Task: estimate the r2SCAN result for V₃SrS₆ (space group C2/m, #12).
Answer: mean atomic volume 21.5 A^3/atom

Q: What does PBE give for AlVC2 (space group R-3m)?
A: The mean atomic volume is 9.3 A^3/atom.

Task: estimate the r2SCAN+rVV10 result for MgThN2 (space group P3m1).
Answer: mean atomic volume 16.1 A^3/atom

Task: estimate the r2SCAN result for orthorhombic Sb₂S₃.
Answer: mean atomic volume 26.0 A^3/atom
Measurements on it find a volume of 24.36 Å³/atom (diffraction).

Q: What does vdW-DF3-opt2 give for Ge3Sb2As2Te3 (space group P1)?
A: The mean atomic volume is 26.9 A^3/atom.

Q: What does r2SCAN give for BiPbCd₂Ba (space group Cmcm, #63)?
A: The mean atomic volume is 32.0 A^3/atom.

Q: What does r2SCAN+U give for Ir₂PdFeO₆ (space group Cmmm, #65)?
A: The mean atomic volume is 11.2 A^3/atom.

Q: What does PBE give for NpRbO₄ (space group Amm2, #38)?
A: The mean atomic volume is 19.6 A^3/atom.